Calculations on cubic U6Fe16Si7 (uranium iron silicide) (Fm-3m) with r2SCAN meta-GGA yield a μ_U of -2.09 μB.
Calculations on Na2InPuI6 (R3) with r2SCAN+U yield a μ_Pu of 4.94 μB.
With r2SCAN+rVV10, we obtain for TlAm2Cl6 (P-31m) a μ_Am of 6.15 μB.
With r2SCAN meta-GGA, we obtain for tetragonal Ti-Ta-Nb compound TiTa2Nb5 (I4/mmm) a μ_Ti of 0.55 μB.
With r2SCAN+rVV10, we obtain for cubic Ce4Sb3 (cerium antimonide) (I-43d) a μ_Ce of 1.32 μB and a μ_Sb of -0.05 μB. As measured, it has an ordered moment of 1.24 μB (for Ce, roughly, at 2 K, by neutron diffraction).
With r2SCAN+rVV10, we obtain for C12H12CoN10O10S2 (P-1) a μ_Co of 2.56 μB.
With r2SCAN meta-GGA, we obtain for trigonal EuNiIO6 (P312) a μ_Eu of 6.13 μB, a μ_Ni of 1.50 μB and a μ_O of 0.02 μB.
With r2SCAN meta-GGA, we obtain for orthorhombic LiAcPu2N4 (lithium actinium plutonium nitride) (Cmcm) a μ_Pu of 3.62 μB.
With r2SCAN+U, we obtain for tetragonal GaCrGeO6 (P42nm) a μ_Cr of 1.20 μB.
Calculations on monoclinic VP3O9 (Cc) with r2SCAN+U yield a μ_V of 1.56 μB.
Calculations on trigonal MgPtSbO6 (P-31c) with r2SCAN meta-GGA yield a μ_Pt of 0.24 μB and a μ_O of 0.11 μB.
With r2SCAN meta-GGA, we obtain for triclinic CrNpO4(OH)2 (P-1) a μ_Cr of 2.25 μB and a μ_Np of 0.36 μB.
With r2SCAN+U, we obtain for trigonal KMgNpCl6 (potassium magnesium neptunium chloride) (P-31c) a μ_Np of 3.71 μB.
Calculations on tetragonal YNpGe2O8 (I-4m2) with r2SCAN meta-GGA yield a μ_Np of 1.85 μB.
Calculations on rhombohedral Cs2NaPa3S8 (cesium sodium protactinium sulfide) (R3m) with r2SCAN+rVV10 yield a μ_Pa of 0.59 μB.
Calculations on hexagonal YbAgSi (ytterbium silver silicide) (P-62m) with r2SCAN meta-GGA yield a μ_Yb of 0.40 μB.
With r2SCAN+U, we obtain for monoclinic FeAu2F8 (iron gold fluoride) (P21/c) a μ_Fe of 4.00 μB and a μ_Au of -0.22 μB.
With r2SCAN+U+rVV10, we obtain for monoclinic Cr2VI6 (chromium vanadium iodide) (C2/m) a μ_Cr of 3.76 μB and a μ_V of 2.68 μB.